Formula & Symmetry & Case & Method & Remark & Result & experiment \\
\hline
B$_6$P$_2$AsSb$_3$ & P3m1 & - & DFT (PBEsol) & - & lowest optical phonon at the zone centre (negative if imaginary) 63.04 cm⁻¹ & - \\
Ca(NH2)2 & P21/c & electrons & r2SCAN with spin–orbit coupling & - & Seebeck coefficient at 300 K (doping 1e+18 per cm³) -397 μV/K; Seebeck coefficient at 300 K (doping 1e+19 per cm³) -207 μV/K; Seebeck coefficient at 300 K (doping 1e+20 per cm³) -65 μV/K & - \\
Ca$_2$La$_3$Ir$_2$ & C2/m & - & r2SCAN meta-GGA & - & interband ε2 (0.5 eV) 71; interband ε2 (0.75 eV) 40; interband ε2 (1 eV) 30; interband ε2 (1.25 eV) 27; interband ε2 (1.5 eV) 24; interband ε2 (2 eV) 12 & - \\
double perovskite Sr$_2$CrTaO$_6$ & - & - & r2SCAN+U & - & mean electron effective mass 0.66 m_e & - \\
monoclinic dibarium magnesium disilicate & - & magnesium on the barium site, Δμ at the growth limit of lowest defect ΔH$_f$ & r2SCAN with HSE06 band edges & - & formation energy with Fermi level in mid gap 1.89 eV & - \\
Sc$_2$Ir$_4$GaSi$_3$ & P-4m2 & - & r2SCAN meta-GGA & - & states at Fermi level with spin-orbit coupling 0.52 per eV per atom & - \\
CdMg5S5Se & P3m1 & - & HSEsol & - & calculated band gap 3.22 eV & - \\
anti-CdCl2-type Cs2O & R-3m & - & HSE06 hybrid DFT & - & calculated least direct gap 2.54 eV & smallest direct gap 2.2 eV (powder, 4.2 K, optical absorption) \\
GeSbSe & C2/m & 2D sheet, 1L & r2SCAN+D3(BJ) & - & cleavage energy 0.37 J/m2 & - \\
normal spinel Mg2TiO4 & Fd-3m & interstitial Mg & r2SCAN with HSE06 band edges & further charges may be stable & unpaired electrons (charge +2) 0.00; unpaired electrons (charge +1) 1; unpaired electrons (charge 0) 2 & - \\
Y$_4$Pd$_2$ZnGa & R-3m & using the Y$_4$Cu$_2$ZnGa cell parameters & DFT (PBEsol) & - & bulk modulus 90 GPa & - \\
Sr2Cu2US5 & C2/m & - & r2SCAN meta-GGA & - & net magnetic moment 0.20 μB/atom & - \\
Fm-3m Pt(111) on Pnma YCuS2(100) & - & - & r2SCAN+rVV10 & this method failed a lab check: work of separation & work of separation 1.80 J/m² & - \\
Cu$_2$ZrTe$_2$Se & C2/m & - & r2SCAN meta-GGA & - & elastic constant (C11) 91.8 GPa; elastic constant (C12) 28.8 GPa; elastic constant (C13) 28.2 GPa; elastic constant (C22) 103 GPa; elastic constant (C23) 29.5 GPa; elastic constant (C33) 66.2 GPa & - \\
V$_6$CrGe & Pm-3 & +2.4% axial strain along [001] at fixed cross-section & MS1 & - & calculated band gap 0.00 eV & - \\
alpha-YbPdSn & - & - & r2SCAN meta-GGA & metallic, and in good metals electrons carry most of the heat & bulk over shear modulus 2.78; longitudinal sound speed 3.53 km/s; transverse sound speed 1.74 km/s; mean sound speed 1.95 km/s; Debye temperature 209 K; minimum lattice thermal conductivity 0.50 W/(m K) & - \\
BaCaPd$_{10}$ & Pmmm & - & r2SCAN meta-GGA & - & absorption of a small sphere in water (400 to 700 nm) 19 μm²/μm³; absorption of a small sphere in water (700 to 1350 nm) 4.5 μm²/μm³ & - \\
Tm$_2$CdO$_2$Cl$_4$ & P-3m1 & - & r2SCAN+D4 & - & density 5.61 g/cm³; energy above competing phases 4 meV/atom & - \\
La$_2$ScSbO$_7$ & Imma & calculated at 300 K & r2SCAN meta-GGA & - & median free path (heat carriers) 36 nm; median speed (heat carriers) 3.2 km/s; median lifetime (heat carriers) 8.1 ps & - \\
C$_5$H$_6$OS & P2$_1$/c & - & r2SCAN+rVV10 & - & quadrupole coupling size (S) 28.4 MHz; highest NQR line (S) 15.2 MHz & - \\
NiInSe$_2$ & Cc & - & r2SCAN meta-GGA & - & site moments (Ni) 0.88 μB & - \\
monoclinic iron(III) phosphate & P2$_1$/c & - & r2SCAN+U & - & formation energy -2.19 eV/atom & FePO4 (phase not stated): formation enthalpy -299.6 kcal/mol (298 K) \\
BaTe$_2$O$_6$ & Cmcm & vacant barium site & HSE06 hybrid DFT & further charges may be stable & transition level above valence band (+2/0) 0.67 eV; transition level below conduction band (+2/0) 2.66 eV; transition level above valence band (0/-2) 0.98 eV; transition level below conduction band (0/-2) 2.35 eV & - \\
Y4C7 & P21/c & (100) surface, ending in C over C (out of YC), Y (out of YC), C, 2 Y, C, C (out of YC), Y (out of YC) and 2 C & r2SCAN meta-GGA & - & surface energy 1.29 J/m2 & - \\